Computed values

Within HISS+SOC, β-MoNi4 is found to have a computed band gap of 0.00 eV. Measurements on it find a band gap of 0 eV (metallic, no gap).

Ca2Au2Zn(100) surface [P4/mbm] (3.7 Å thick layer) was studied in r2SCAN, where its mean distance to the nearest neighbour equals 2.686 Å, its distance between the film's outermost nuclei equals 2.660 Å and its shortest distance between two atoms equals 2.541 Å.

zinc-blende magnesium sulphide was studied in DD-r²SCANH, where its computed band gap equals 5.76 eV.

BaSrMgP2 [Cmc21] was studied in r²SCAN+rVV10, where its energy of formation equals -1.20 eV per atom.

HfCoSi [Pnma] was studied in r2SCAN, where its width of the hyperbolic range of photon energy equals 0.00 eV, its chroma C* equals 4, its lightness L* equals 76, its redness a* equals -1, its yellowness b* equals 4 and its least plasma energy over polarisations equals 1.79 eV.

Y5Pt2In4(120) surface [Pbam] was studied in r2SCAN, where its surface energy equals 1.23 J/m².

Within PBEsol, TaNb2WC4 [R-3m] (R-3m chemical order, 40% hetero-pairs) is found to have a density of states within about 0.4 eV of the Fermi level of 0.374 states/eV per atom and an energy relative to the R3m order with 20% unlike pairs of -3.915 meV/atom.

Ta4CoSi [I422] was studied in r2SCAN (remark: metallic, and in good metals electrons carry most of the heat), where its electronic thermal conductivity by Wiedemann Franz at 300 K equals 9.3 W/(m K), its bulk over shear modulus equals 2.01, its longitudinal sound speed equals 5.15 km/s, its transverse sound speed equals 2.82 km/s, its mean sound speed equals 3.14 km/s, its Debye temperature equals 374 K and its minimum lattice thermal conductivity equals 0.96 W/(m K). In the lab, Ta4CoSi (P4/mcc) shows a Debye temperature of 346 K (polycrystal, calorimetric, heat capacity at 0.6-10 K).

Within HSE06, RaYb2Mn2O7 [I4/mmm] is found to have a computed band gap of 0.00 eV.

C28H24Cu2N6O12 [P-1] was studied in r²SCAN+rVV10, where its electrons per atom (filled shells, N 2p) equals 3.0, its band centre from the valence band top (filled shells, N 2p) equals -5.87 eV, its electrons per atom (filled shells, H 1s) equals 0.6, its band centre from the valence band top (filled shells, H 1s) equals -6.08 eV, its electrons per atom (filled shells, Cu 3d) equals 9.2 and its band centre from the valence band top (filled shells, Cu 3d) equals -2.01 eV.

Within r2SCAN, ordered MgGa0.5Al0.5 [C2/m] is found to have a wavelength (dip in reflectance) of 700 nm and a reflectance (dip in reflectance) of 73 %.

Within rVV10, CaRu2GeAs [I4mm] ((100) biaxial strain, ε = -0.5%) is found to have a volume of 18.7 Å³ per atom.